DFT results

Ba2MnTaO6 [I4/mmm, #139] | r2SCAN+U | mean phonon frequency (Ba) 114 cm-1 | mean phonon frequency (Mn) 266 cm-1 | mean phonon frequency (Ta) 179 cm-1 | mean phonon frequency (O) 395 cm-1
ZnAlNO [Pmc21, #26] | vdW-DF-cx | volume 11 Å³/atom
ordered Ga0.75Al0.25As0.25Sb0.25P0.5 [Pmm2, #25] | PET-MAD-S 1.6 (machine-learned potential) | bulk modulus 67 GPa
Ti2MnFeIr2Al2 [P-4m2, #115] | DFT (r2SCAN) | colour CIELAB (L*) 73 | colour CIELAB (a*) 2 | colour CIELAB (b*) -1 | colour CIELAB (C*) 2
BaSrZnMoO6 [F-43m, #216] | DFT (r2SCAN) | volume 13 Å³/atom
Pb2MnWO6 [Fm-3m, #225] | r2SCAN with spin–orbit coupling | magnetic anisotropy constant -0.051 MJ/m³ | magnetic anisotropy energy -0.042 meV per magnetic atom
Sc2MoMn [P4mm], (110) surface, 6.4 Å film | HISS | work function 3.5 eV
MgInAlTe4 [I-4], F on Te's site, in the growth that favours it most | r2SCAN+rVV10 with HSE06 band edges (remark: further charges may be stable) | formation energy with Fermi level at valence band top (charge +1) 0.87 eV | formation energy with Fermi level at valence band top (charge 0) 1.93 eV | formation energy with Fermi level at valence band top (charge -1) 2.97 eV
antiperovskite Co3SnC | DFT (r2SCAN) | shear modulus 104 GPa | Young's modulus 271 GPa
Ca4RhO6 [R-3c, #167], 600 K | DFT (r2SCAN) | median free path (heat carriers) 6.6 nm | median speed (heat carriers) 3.4 km/s | median lifetime (heat carriers) 1.7 ps
CuMnAs (001) (P4/nmm) grown on Si3N4 (10-10) (P31c) | r2SCAN+rVV10 | shortest distance across 1.88 Å | interface dipole -0.259 eV
Ti4NiRh [P4/mmm] | DFT (r2SCAN) | unscreened plasma energy of free electrons 3.87 eV | least unscreened plasma energy over polarisations 2.94 eV | lowest plasmon 11.60 eV | sunlight absorbed by an opaque piece 39 % | daylight through a 10 nm film 17 % | width of hyperbolic range 0.00 eV
Ti6AgSb2 [P-62m, #189] | DFT (PBEsol) | lowest optical phonon at the zone centre (negative if imaginary) 94.34 cm⁻¹ | resistivity from phonons at 300 K (in the basal plane) 239.2 μΩ cm | resistivity from phonons at 300 K (along c) 31.24 μΩ cm | electron-phonon coupling constant λ 0.460 | electrons' mean free path at 300 K 2.593 nm
HfP2O6F2 [P-3m1, #164] | DD-RSH-CAM | theoretical band gap 9.4 eV
Mo3Re2S10 [Cm, #8], neutral point defect Va_{Mo} (site 2 of 3), 30-atom supercell | r2SCAN-L (remark: doubtful: the average over energy may be far from the value at the Fermi level itself, and can even change the other way) | density of states within about 0.4 eV of the Fermi level 0.190 states/eV per atom
NaTlIn2Cl4 [P2/m, #10] | hybrid DFT (HSE06) | theoretical band gap 1.9 eV
BaBiO3 [Pm-3m, #221] | DFT (r2SCAN) | volume 17 Å³/atom; vs experiment: BaBiO3 (C2/m): volume 16.42 Å³/atom (diffraction)
Ta3W2Mo [Cmm2, #35] | MACE-MPA-0 (machine-learned potential) | lowest optical phonon at the zone centre (negative if imaginary) 51.42 cm⁻¹
Ti3InN [Cmmm, #65] | DFT (r2SCAN) | bulk modulus 137 GPa
BaCuFeF7 [Cc, #9] | r2SCAN+U | nearest neighbours (Cu–F) 1.85 Å | nearest neighbours (Fe–F) 1.88 Å | nearest neighbours (Ba–F) 2.68 Å
inverse Heusler Ti2CoGa | DFT (r2SCAN) (remark: doubtful) | lattice constant a 6.092 Å | density 6.593 g/cm³ | mean distance to the nearest neighbour 2.638 Å
Ba2CuF7 [C2/c, #15] | DFT (r2SCAN) | energy above hull 121 meV/atom | cohesive energy 4.54 eV/atom | density 4.96 g/cm³
MgBeSn2P4 [I-4, #82] | HSE06 with spin–orbit coupling | undoped conductivity over relaxation time (900 K) 9.3e-05 ×10¹⁸ per Ω m s
La3YIn2 [Pmc21] | DFT (r2SCAN) | width of hyperbolic range 0.00 eV | mean interband ε2 from 800 to 2500 nm 41
Sr2MgGa4Ge3 [P-4m2, #115] | DFT (r2SCAN) (remark: elastically unstable) | elastic constant (C11) 49.3 GPa | elastic constant (C12) 47.6 GPa | elastic constant (C13) 48.9 GPa | elastic constant (C33) 54.1 GPa | elastic constant (C44) -2.7 GPa | elastic constant (C66) 19.6 GPa
KPb2CeBr8 [P2/m, #10] | r2SCAN+U | energy above hull 41 meV/atom | density 4.46 g/cm³
Ta6PtSn [Pm-3, #200] | DFT (r2SCAN) | elastic constant (C11) 381 GPa | elastic constant (C12) 128 GPa | elastic constant (C44) 60.4 GPa
RbKUF6 [P-31c, #163] | hybrid DFT (HSE06) | theoretical band gap 3.6 eV
NaHCl2 [Pnnm, #58] | G0W0+BSE | binding energy of the lowest direct exciton 0.973 eV | energy of the lowest bright exciton 7.340 eV | refractive index at 589 nm with excitons 1.648
Ni2IrSn [P4/mmm, #123] | DFT (r2SCAN) | electrons per atom (filled shells, Ni 3d) 8.8 | band centre from the Fermi level (filled shells, Ni 3d) -1.86 eV | electrons per atom (filled shells, Ir 5d) 8.2 | band centre from the Fermi level (filled shells, Ir 5d) -2.87 eV | electrons per atom (filled shells, Sn 5s) 1.4 | band centre from the Fermi level (filled shells, Sn 5s) -8.61 eV
DyMg [Pm-3m, #221] | DFT (r2SCAN) | phonon-limited resistivity at 300 K 43 μΩ cm
Y4ZrIn5 [P4/mmm, #123] | DFT (r2SCAN) | elastic constant (C11) 80.1 GPa | elastic constant (C12) 62.6 GPa | elastic constant (C13) 56.7 GPa | elastic constant (C33) 101 GPa | elastic constant (C44) 56.5 GPa | elastic constant (C66) 39.6 GPa